DFT results

## SrAl2Te2Se2 (Pnc2, orthorhombic)
r2SCAN+D4 results
mean electronic relative permittivity: 5.572
long-wavelength refractive index (mean over directions): 2.361

## Sc3In3Al2N8 (P2/m, monoclinic)
r2SCAN+D3(BJ) results
mean electronic relative permittivity: 7.492
long-wavelength refractive index (mean over directions): 2.737

## InHBr (Immm)
DFT (PBEsol) results
mean electronic relative permittivity: 5.457
long-wavelength refractive index (mean over directions): 2.336

## Cs2RuO2Cl4 (I4/mmm, tetragonal)
DFT (PBEsol) results
mean electronic relative permittivity: 2.976
long-wavelength refractive index (mean over directions): 1.725

## Na3AsS4 (Pmn2_1, orthorhombic)
r2SCAN+D3(BJ)-ATM results
mean electronic relative permittivity: 3.259
long-wavelength refractive index (mean over directions): 1.805

## Ba2V2O7 (C2/m, monoclinic)
DFT (r2SCAN) results
mean electronic relative permittivity: 3.303
long-wavelength refractive index (mean over directions): 1.817

## Sr2MoWO8 (I-4, tetragonal)
DFT (PBEsol) results
mean electronic relative permittivity: 3.696
mean lattice thermal conductivity at 300 K: 2.453 W/(m K)
lattice thermal conductivity across the c axis at 300 K: 2.555 W/(m K)
lattice thermal conductivity along the c axis at 300 K: 2.248 W/(m K)
mean lattice thermal conductivity at 300 K with a single isotope of each element: 2.466 W/(m K)
long-wavelength refractive index (mean over directions): 1.923

## Mg2GeO4 (P-3m1), on the lattice of Mg2SiO4
r2SCAN+D3(BJ)-ATM results
mean electronic relative permittivity: 2.967
long-wavelength refractive index (mean over directions): 1.723
birefringence (extraordinary less ordinary index): 0.048
lab value: unstrained Mg2GeO4 (Fd-3m): refractive index 1.769 (powder, at 589 nm, grain immersion in white light)

## BaSrPt2O6 (Amm2, orthorhombic), in the BaCaPt2O6 lattice
DFT (PBEsol) results
remark: doubtful
mean electronic relative permittivity: 8.144
long-wavelength refractive index (mean over directions): 2.854

## Na2CdGeS4 (I-42m, tetragonal)
DFT (PBEsol) results
mean electronic relative permittivity: 5.655
long-wavelength refractive index (mean over directions): 2.378
birefringence (extraordinary less ordinary index): 0.312

## ScPO3 (R3m)
r2SCAN+D3(BJ)-ATM results
mean electronic relative permittivity: 3.556
long-wavelength refractive index (mean over directions): 1.886
birefringence (extraordinary less ordinary index): -0.132

## SrCaSF2 (P4/mmm, tetragonal), (2,2) superlattice
r2SCAN+D4 results
mean electronic relative permittivity: 3.521
long-wavelength refractive index (mean over directions): 1.877
birefringence (extraordinary less ordinary index): -0.136